Formula & Symmetry & Case & lab value & Method & Result \\
\hline
orthorhombic GaLaO$_3$ & - & shear strain of +4.5% between the [001] and [010] directions & - & DFT (r2SCAN) & lowest optical phonon frequency at Γ (imaginary shown as negative) 63.05 1/cm \\
Fe5Co3Pd2 & P4/mmm & - & - & PET-OMat-S (machine-learned potential) & lowest optical phonon frequency at Γ (imaginary shown as negative) 64.58 1/cm \\
monoclinic Cl$_2$MgO$_2$Sn$_2$ & C2/m & - & - & r2SCAN+rVV10 & lowest optical phonon frequency at Γ (imaginary shown as negative) 86.10 1/cm \\
Mg3IrAu2 & P4/mmm & - & - & MACE-MPA-0 (machine-learned potential) & lowest optical phonon frequency at Γ (imaginary shown as negative) 56.25 1/cm \\
TaFePtPd & I-4m2 & -1% biaxial strain in the (001) plane & - & PET-OMat-S (machine-learned potential) & lowest optical phonon frequency at Γ (imaginary shown as negative) 121.1 1/cm \\
monoclinic Ca$_3$F$_3$N & P2$_1$/m & - & - & DFT (r2SCAN) & lowest optical phonon frequency at Γ (imaginary shown as negative) 82.71 1/cm; average high-frequency dielectric constant 3.076; polarization-averaged long-wavelength refractive index 1.754 \\
orthorhombic Pt$_5$Rh & Cmmm & - & - & DFT (PBEsol) & lowest optical phonon frequency at Γ (imaginary shown as negative) 107.0 1/cm \\
trigonal CdSe$_2$Zn & P3m1 & -3.6% equibiaxial strain in (0001), other strain components zero & - & PET-OMat-S+D3(BJ) (machine-learned potential) & lowest optical phonon frequency at Γ (imaginary shown as negative) 27.53 1/cm \\
tetragonal Al$_3$CCr$_8$ & P422 & - & - & PET-OMat-S (machine-learned potential) & lowest optical phonon frequency at Γ (imaginary shown as negative) 60.00 1/cm \\
monoclinic C$_3$GaNSn$_3$ & Pm & - & - & hybrid DFT (HSE06) & lowest optical phonon frequency at Γ (imaginary shown as negative) 103.0 1/cm \\
tetragonal ClO$_2$PbY & I4mm & - & - & DFT (PBEsol) & lowest optical phonon frequency at Γ (imaginary shown as negative) 63.93 1/cm; average high-frequency dielectric constant 4.917; polarization-averaged long-wavelength refractive index 2.217; birefringence (n$_e$ − n$_o$) -0.075 \\
trigonal Al$_3$As$_2$Sb & P3m1 & - & - & DFT (r2SCAN) & lowest optical phonon frequency at Γ (imaginary shown as negative) 57.38 1/cm; orientation-averaged phonon thermal conductivity at 300 K 47.35 W m⁻¹ K⁻¹; in-plane (⊥ c) lattice thermal conductivity at 300 K 53.65 W m⁻¹ K⁻¹; lattice thermal conductivity parallel to c (300 K) 34.74 W m⁻¹ K⁻¹; directionally averaged lattice thermal conductivity at 300 K without isotope scattering 48.19 W m⁻¹ K⁻¹ \\
Al3PAs2 & P63mc & - & - & DFT (PBEsol) & lowest optical phonon frequency at Γ (imaginary shown as negative) 44.93 1/cm; average high-frequency dielectric constant 9.119; orientation-averaged phonon thermal conductivity at 300 K 39.57 W m⁻¹ K⁻¹; in-plane (⊥ c) lattice thermal conductivity at 300 K 45.04 W m⁻¹ K⁻¹; lattice thermal conductivity parallel to c (300 K) 28.63 W m⁻¹ K⁻¹; directionally averaged lattice thermal conductivity at 300 K without isotope scattering 39.57 W m⁻¹ K⁻¹ \\
trigonal TeZn & P3m1 & - & TeZn (F-43m): electronic permittivity 7.28; TeZn (cubic, point group -43m, F-43m): refractive index 2.93 (single crystal, at 690 nm) & DFT (r2SCAN) & lowest optical phonon frequency at Γ (imaginary shown as negative) 17.70 1/cm; average high-frequency dielectric constant 7.816; polarization-averaged long-wavelength refractive index 2.796 \\
cubic BLu$_2$ & Fm-3m & - & - & DFT (PBEsol) & lowest optical phonon frequency at Γ (imaginary shown as negative) 131.9 1/cm \\
tetragonal GeNiZr$_4$ & I422 & - & - & MACE-MPA-0 (machine-learned potential) & lowest optical phonon frequency at Γ (imaginary shown as negative) 71.51 1/cm \\
rhombohedral Pb$_4$SSe$_2$Te & R3m & (11-20) in-plane biaxial strain of +3% & - & DFT (r2SCAN) & lowest optical phonon frequency at Γ (imaginary shown as negative) 30.46 1/cm \\
MnFe2Pt3 & P2/m & on the lattice of MnFe2Ni3 & - & PET-OMat-S (machine-learned potential) & lowest optical phonon frequency at Γ (imaginary shown as negative) 105.6 1/cm \\
Ti4PbC2Se & P-6m2 & - & - & PET-MAD-S 1.6 (machine-learned potential) & lowest optical phonon frequency at Γ (imaginary shown as negative) 55.63 1/cm \\
orthorhombic FrLiMgSeTe & C222$_1$ & - & - & PET-MAD-S 1.6+D3(BJ) (machine-learned potential) & lowest optical phonon frequency at Γ (imaginary shown as negative) 38.19 1/cm \\
trigonal C$_4$Cr$_2$SiZr & P3m1 & - & - & DFT (PBEsol) & lowest optical phonon frequency at Γ (imaginary shown as negative) 86.84 1/cm \\
CuGe4S2Se3 & R3m & - & - & PET-OMAD-S (machine-learned potential) & lowest optical phonon frequency at Γ (imaginary shown as negative) 34.61 1/cm \\
monoclinic B$_2$Ga$_2$InP$_5$ & Cm & - & - & hybrid DFT (HSE06) & lowest optical phonon frequency at Γ (imaginary shown as negative) 71.76 1/cm \\
Ba4Pd4Te3Se & Imm2 & +3% biaxial strain in the (010) plane, other dimensions held & - & DFT (PBEsol) & lowest optical phonon frequency at Γ (imaginary shown as negative) 39.78 1/cm \\